DFT (PBEsol) predicts that Rb2PdPtO4 [Amm2] (-1.2% biaxial strain in the (100) plane) has a mean atomic volume of 20.9 Å^3/atom. PET-OMAD-S (machine-learned potential) gives PbZrO3 [P21/m, monoclinic] a mean atomic volume of 13.7 Å^3/atom. Experiment gives PbZrO3 (Pbam) a volume of 14.25 Å³/atom (300 K, diffraction). r2SCAN meta-GGA gives LaPd2BiSb [P4/nmm, tetragonal] a mean atomic volume of 23.9 Å^3/atom. r2SCAN meta-GGA gives La2Mg4NiPd [Amm2, orthorhombic] a mean atomic volume of 23.1 Å^3/atom. r2SCAN meta-GGA gives Co2PtCu8 [C2/m] a mean atomic volume of 11.9 Å^3/atom. r2SCAN meta-GGA predicts that Hf2Al3Ge2 [C2/m, monoclinic] has a mean atomic volume of 17.2 Å^3/atom. r2SCAN meta-GGA gives Ni5PdAl2 [P4/mmm, tetragonal] a mean atomic volume of 11.6 Å^3/atom. r2SCAN+rVV10 predicts that Na3ReBr8 [C222] has a mean atomic volume of 29.6 Å^3/atom. r2SCAN meta-GGA predicts that SrMgAu4Zn2 [R-3m, rhombohedral] has a mean atomic volume of 19.9 Å^3/atom. rev-vdW-DF2 predicts that HfNb4 [C2/m, monoclinic] has a mean atomic volume of 18.7 Å^3/atom. r2SCAN meta-GGA predicts that Ru3Co2Al5 [R-3m, rhombohedral] has a mean atomic volume of 12.5 Å^3/atom. r2SCAN+rVV10 predicts that SrIn2Se2S2 [Fddd, orthorhombic] has a mean atomic volume of 27.3 Å^3/atom. MACE-MPA-0 (machine-learned potential) gives AgCNS [R3m, rhombohedral] (uniaxial strain ε = +0.5% along [1-100]) a mean atomic volume of 23.3 Å^3/atom. When unstrained AgCNS (C2/c) is measured, the volume is 17.71 Å³/atom (diffraction). r2SCAN+rVV10 gives hcp Ag [P63/mmc] a mean atomic volume of 17.0 Å^3/atom. Experiment gives it a volume of 17.81 Å³/atom (diffraction). r2SCAN+rVV10 predicts that Sb2SiS6 [C2, monoclinic] has a mean atomic volume of 26.5 Å^3/atom. r2SCAN+rVV10 gives Ba2RhGa [R3m, rhombohedral] a mean atomic volume of 36.5 Å^3/atom.